Computed values

crystal, space group, case, functional, remark, result, measured
intermetallic Ni₆Rh₂Zn, C2/m, -, r2SCAN, -, "Ni 3d PDOS per atom integrated over occupied states 8.8; nickel 3d band centre (filled states only, Fermi level at zero) -2.19 eV; Rh 4d PDOS per atom integrated over occupied states 8.5; rhodium 4d band centre (filled states only, Fermi level at zero) -3.04 eV; Zn 3d PDOS per atom integrated over occupied states 10; zinc 3d band centre (filled states only, Fermi level at zero) -7.41 eV", -
hafnium niobium arsenide (HfNb₂As), Cmcm, -, r2SCAN, -, intensity reflection coefficient at 450 nm 49 %; intensity reflection coefficient at 550 nm 51 %; intensity reflection coefficient at 633 nm 51 %; intensity reflection coefficient at 650 nm 52 %, -
BaSiTeO₆, P3̄1c, -, r2SCAN, -, valence-band separation Ev1 − Ev2 0.00 eV, -
CaCo2Si3, Cmcm, -, r2SCAN, -, elastic constant C11 209 GPa; elastic constant C12 117 GPa; elastic constant C13 62.2 GPa; elastic constant C22 264 GPa; elastic constant C23 86.4 GPa; elastic constant C33 310 GPa, -
rutile GeO2, P42/mnm, Ga on Ge's site next to Si on Ge's site, r2SCAN, -, binding energy of the complex for Ga_Ge¹⁻ + Si_Ge⁰ -> (Ga_Ge–Si_Ge)¹⁻ (isolated defects minus complex) 0.05 eV, -
intermetallic Ta₃Mo, P2₁/m, "(010) slab, 6.9 Å film", r2SCAN+D3(BJ)+SOC, -, density of states within about 0.2 eV of the Fermi energy 0.977 states/eV per atom, -
Ba₂Yb(BO₃)₂Cl, P2₁/m, "(001) slab, top layer Ba, then Cl", r2SCAN, -, directionally averaged tensile surface stress 0.8 N/m, -
nickel palladium telluride (NiPd₃Te₆), R3m, -, r2SCAN, -, density of states within about 0.2 eV of the Fermi energy 0.397 states/eV per atom, -
EuIn2, P63/mmc, -, r2SCAN, -, volume 28.2 Å3/atom, volume = 28.11 Å³/atom (diffraction)
HfZrTiPd₄As₄, Pm, -, HSE06+SOC, -, thermoelectric power of the undoped crystal along its least conducting principal axis at 300 K -14 μV/K; thermoelectric power of the undoped crystal along its least conducting principal axis at 600 K -15 μV/K; thermoelectric power of the undoped crystal along its least conducting principal axis at 900 K -17 μV/K, -
cobalt aluminum germanide (Co₂AlGe₂), P3̄m1, +1% biaxial strain in the (0001) plane, r2SCAN, -, min. optical phonon freq. at Γ (imag. as negative) 146.6 1/cm, -
BrF₂, P1, -, r2SCAN+rVV10, -, energy above the ground-state hull 65 meV/atom; atomisation energy per atom 1.87 eV/atom; density 3.41 g/cc, -
rutile SnO2, P42/mnm, In on Sn's site next to Nb on Sn's site, r2SCAN, -, binding energy of the complex for In_Sn¹⁻ + Nb_Sn¹⁺ -> (In_Sn–Nb_Sn)⁰ (isolated defects minus complex) 0.69 eV, -
C₃H₉Li₂NO₇S, P1̄, -, r2SCAN+rVV10, -, energy above the ground-state hull 60 meV/atom; atomisation energy per atom 4.34 eV/atom; density 1.80 g/cc, -
intermetallic Ti₃RhIr₂, Cmmm, -, r2SCAN, -, Fermi-level DOS projected onto Ti 3d orbitals (per eV per Ti atom) 1.35; Fermi-level DOS projected onto Rh 4d orbitals (per eV per Rh atom) 0.50; Fermi-level DOS projected onto Ir 5d orbitals (per eV per Ir atom) 0.35, -
amorphous In54Zn46 oxide, -, -, r2SCAN, a learned potential made the glass, dielectric constant κ (static) 14.620, -
barium indium gallium oxide (Ba₂InGaO₅), Cm, +1% biaxial strain in the (001) plane, PBEsol, -, average electron effective mass 0.31 mₑ, -
barium zinc cobalt oxide (Ba₂ZnCoO₄), P3₁21, -, r2SCAN+U, -, largest local moment 2.41 μB; magnetization 0.00 T; energy change from FM to the most stable non-FM ordering -3.3 meV per magnetic atom, -
ε-TaN, P6̄2m, (112̄2) slab, r2SCAN, -, surface energy σ 2.72 J/m², -
intermetallic V₂Ni₄Pt₃, C2/m, -, r2SCAN, -, electric field gradient Vzz at V 1.16 ×10²¹ V/m²; EFG asymmetry parameter η at the V site 0.44; V quadrupolar coupling constant CQ (absolute value) 1.46 MHz; highest-frequency V NQR line 0.307 MHz, -
CoCO3, R-3c, "neutral Co vacancy, Co-rich", r2SCAN+U, -, net moment change 5 μB, -
vanadium gallium phosphide (V₆GaP), Pm3̄, -, r2SCAN, -, volume 12.8 Å3/atom, -
cesium neodymium mercury selenide (CsNdHgSe₃), Cmcm, at 300 K, r2SCAN+rVV10, -, phononic part of the thermal conductivity for heat flow along the crystallographic a axis 1.3 W/(m K); LTC along the b-axis 0.43 W/(m K); κph ∥ c 0.97 W/(m K), -
Y2Au4ZnGa3, P-4m2, -, r2SCAN, -, minimum Au–Ga interatomic distance 2.45 Å; minimum Au–Zn interatomic distance 2.57 Å; minimum Y–Au interatomic distance 3.27 Å, -
Al₂SbAs, P4̄m2, -, r2SCAN+rVV10 and r2SCAN, -, Fröhlich α (electrons) 0.128; electron polaron binding energy 5.8 meV; e⁻ polaron eff. mass 0.20 mₑ; dimensionless Fröhlich hole–phonon coupling constant 0.181; binding energy E_pol of a hole polaron 8.2 meV; polaron mass for holes 0.35 mₑ, -
Li₂ZnGeS₄, Pc, -, r2SCAN, -, elastic constant C46 -0.4 GPa, -
MoFeIr2, Pmmm, on the lattice of CrFeIr2, PBEsol+DMFT, -, maximum long-time d-shell magnetic moment in the paramagnetic phase 1.827 μB; instantaneous d-shell moment (maximum over sites) 2.376 μB, -
tetragonal perovskite SrSnO₃, -, Al at the Sn position, HSE06, further charges may be stable, charge-state transition level (1-/0) referenced to the VBM 0.78 eV; charge-state transition level (1-/0) under the CBM 2.70 eV, -
ZnGa2Se3S, P1, -, r2SCAN, -, Fröhlich α (electrons) 0.457; electron polaron binding energy 15 meV; e⁻ polaron eff. mass 0.20 mₑ; dimensionless Fröhlich hole–phonon coupling constant 0.984; binding energy E_pol of a hole polaron 32 meV; polaron mass for holes 0.85 mₑ, -
potassium bismuth protactinium oxide (K₂BiPaO₆), Fm3̄m, -, r2SCAN, -, average electron effective mass 0.66 mₑ, -
CoSn-type RhPb, -, -, vdW-DF2, -, formation energy per atom -0.02 eV/atom, "formation enthalpy = -33 kJ/mol, or -0.171 eV/atom (high-temperature direct synthesis calorimetry)"
AgPbH2Cl8, P-1, -, r2SCAN+rVV10, -, formation energy per atom -0.71 eV/atom, -